First-principles data

GaAlN2 [#166] was studied in PET-OMAD-S (machine-learned potential), where its lowest zone-center optical phonon frequency (negative if imaginary) equals 197.8 cm⁻¹, its direction-averaged CLTE at 300 K equals 8.143 ×10⁻⁶ K⁻¹, its α⊥c(300 K) equals 9.140 ×10⁻⁶ K⁻¹, its linear thermal expansion coefficient parallel to the c axis at 300 K equals 6.149 ×10⁻⁶ K⁻¹, its average Grüneisen parameter at 300 K equals 1.802 and its Cp (300 K) equals 74.04 J/(mol K).
defect chalcopyrite HgAl2Se4 [I-4] was studied in DFT-PBEsol, where its lowest zone-center optical phonon frequency (negative if imaginary) equals 50.05 cm⁻¹, its direction-averaged CLTE at 300 K equals 8.813 ×10⁻⁶ K⁻¹, its average Grüneisen parameter at 300 K equals 0.640, its Cp (300 K) equals 161.84 J/(mol K) and its S(298.15 K) equals 255.15 J/(mol K).
Cu3Au-type TaIr3 was studied in DFT-PBEsol, where its lowest zone-center optical phonon frequency (negative if imaginary) equals 130.2 cm⁻¹, its direction-averaged CLTE at 300 K equals 5.782 ×10⁻⁶ K⁻¹, its average Grüneisen parameter at 300 K equals 2.265, its Cp (300 K) equals 97.60 J/(mol K) and its S(298.15 K) equals 137.64 J/(mol K).
chalcopyrite AgAlSe2 [I-42d] was studied in DFT-PBEsol, where its lowest zone-center optical phonon frequency (negative if imaginary) equals 25.82 cm⁻¹, its direction-averaged CLTE at 300 K equals 3.681 ×10⁻⁶ K⁻¹, its average Grüneisen parameter at 300 K equals 0.429, its Cp (300 K) equals 92.68 J/(mol K) and its S(298.15 K) equals 151.44 J/(mol K).
LiCu2Zn [Fm-3m] was studied in PET-OMAD-S (machine-learned potential), where its lowest zone-center optical phonon frequency (negative if imaginary) equals 130.6 cm⁻¹, its direction-averaged CLTE at 300 K equals 21.52 ×10⁻⁶ K⁻¹, its average Grüneisen parameter at 300 K equals 1.924, its Cp (300 K) equals 93.36 J/(mol K) and its S(298.15 K) equals 127.96 J/(mol K).
NaTl-type LiGa was studied in PET-OMAD-S (machine-learned potential), where its lowest zone-center optical phonon frequency (negative if imaginary) equals 171.1 cm⁻¹, its direction-averaged CLTE at 300 K equals 30.74 ×10⁻⁶ K⁻¹, its average Grüneisen parameter at 300 K equals 1.622, its Cp (300 K) equals 47.04 J/(mol K) and its S(298.15 K) equals 59.28 J/(mol K).
MgAg2In [Fm-3m] was studied in DFT-PBEsol, where its lowest zone-center optical phonon frequency (negative if imaginary) equals 86.39 cm⁻¹, its direction-averaged CLTE at 300 K equals 22.95 ×10⁻⁶ K⁻¹, its average Grüneisen parameter at 300 K equals 2.613, its Cp (300 K) equals 102.20 J/(mol K) and its S(298.15 K) equals 174.68 J/(mol K).
Heusler HfPd2Al [#225] was studied in DFT-PBEsol, where its lowest zone-center optical phonon frequency (negative if imaginary) equals 81.12 cm⁻¹, its direction-averaged CLTE at 300 K equals 11.79 ×10⁻⁶ K⁻¹, its average Grüneisen parameter at 300 K equals 2.444, its Cp (300 K) equals 99.56 J/(mol K) and its S(298.15 K) equals 164.76 J/(mol K). As measured, it has a linear thermal expansion coefficient of 14 10⁻⁶/K (cubic Heusler, 293 to 723 K, high-temperature powder x-ray diffraction).
LiYSe2 [#166] was studied in PET-OMAD-S (machine-learned potential), where its lowest zone-center optical phonon frequency (negative if imaginary) equals 127.7 cm⁻¹, its direction-averaged CLTE at 300 K equals 30.21 ×10⁻⁶ K⁻¹, its α⊥c(300 K) equals 26.98 ×10⁻⁶ K⁻¹, its linear thermal expansion coefficient parallel to the c axis at 300 K equals 36.67 ×10⁻⁶ K⁻¹, its average Grüneisen parameter at 300 K equals 2.173 and its Cp (300 K) equals 100.72 J/(mol K).
Within DFT-PBEsol, chalcopyrite lithium gallium telluride (LiGaTe2) [#122] (under 0.5 GPa pressure) is found to have a lowest zone-center optical phonon frequency (negative if imaginary) of 40.13 cm⁻¹, a direction-averaged CLTE at 300 K of 8.246 ×10⁻⁶ K⁻¹, an average Grüneisen parameter at 300 K of 0.585, a Cp (300 K) of 93.04 J/(mol K) and a S(298.15 K) of 153.08 J/(mol K). Experimentally, LiGaTe2 (chalcopyrite, I-42d) at ambient pressure has a linear thermal expansion coefficient of 9.8 10⁻⁶/K (303 to 563 K, variable-temperature powder XRD).
Within DFT-PBEsol, CsAu3Se2 [#164] is found to have a lowest zone-center optical phonon frequency (negative if imaginary) of 36.82 cm⁻¹, a direction-averaged CLTE at 300 K of 38.14 ×10⁻⁶ K⁻¹, an average Grüneisen parameter at 300 K of 0.966, a Cp (300 K) of 150.30 J/(mol K) and a S(298.15 K) of 316.56 J/(mol K).
Within PET-OMAD-S (machine-learned potential), Heusler ScPd2Al [#225] is found to have a lowest zone-center optical phonon frequency (negative if imaginary) of 95.68 cm⁻¹, a direction-averaged CLTE at 300 K of 14.18 ×10⁻⁶ K⁻¹, an average Grüneisen parameter at 300 K of 2.271, a Cp (300 K) of 96.64 J/(mol K) and a S(298.15 K) of 141.92 J/(mol K).